Computed values

formula; space group; system; theory; remark; result; measured
AcInGe(101) surface; Imma, orthorhombic; -; r2SCAN; -; surface energy per unit area 0.72 J/m2; -
LiHNb2O6; R3, rhombohedral; under 6 GPa; PBEsol; doubtful; CBM effective mass 1.48 mₑ; -
LiIn2Ge; Fm-3m, cubic; -; SCAN; -; "near-Fermi-level density of states (DOS, window half-width ≈ 0.2 eV) 0.515 states/eV per atom; ⟨vF⟩ 6.852 10⁵ m/s"; -
Co4NiCu3; P2; -; PBE; -; E_f 0.11 eV atom⁻¹; -
MnCrI4; P2/c, monoclinic; -; r2SCAN+U; -; "calculated density 4.74 g/cm^3; decomposition energy (negative if stable) 13 meV per atom"; -
B2 LaCd; -; under 2 GPa; LDA; without LO-TO splitting; maximum zone-center phonon frequency (no LO-TO splitting) 113 cm^-1; -
cristobalite-type BAsO4; I-4; at 3 GPa; PBEsol; doubtful; hole effective mass mh* harmonically averaged over directions 2.344 mₑ; -
fergusonite LaNbO4; C2/c, monoclinic; -; HSEsol; -; calculated band gap 5.22 eV; band gap 4.35 eV (monoclinic fergusonite, powder, UV-vis diffuse reflectance)
TaNbC2; P-3m1, trigonal; -; SevenNet-0 (machine-learned potential); -; min. optical phonon freq. at Γ (imag. as negative) 57.84 cm^-1; -
3R beta-CuSCN; -; -; DD-r2SCANH with spin-orbit coupling; -; calculated band gap 4.00 eV; band gap 3.6 eV (beta, hexagonal (rhombohedral), powder, UV-visible absorption)
AgInCl4; C2/m, monoclinic; -1.5% isotropic strain within the (100) plane; PBE+D3(BJ); -; static dielectric constant κ 7.0; -
purple plague (AuAl2); -; -; WC; -; "near-Fermi-level density of states (DOS, window half-width ≈ 0.2 eV) 0.301 states/eV per atom; ⟨vF⟩ 11.06 10⁵ m/s"; -